Computed values

PBEsol gives LiI in Fm-3m (+1% uniaxial strain along [001]) a volume of 25.8 Å³/atom. When unstrained LiI (Fm-3m) is measured, the volume is 27.00 Å³/atom (diffraction).
r2SCAN predicts that Li7Ge3OsO12 in C2 has a density of 5.24 g/cm³ and a cohesive energy of 4.79 eV/atom.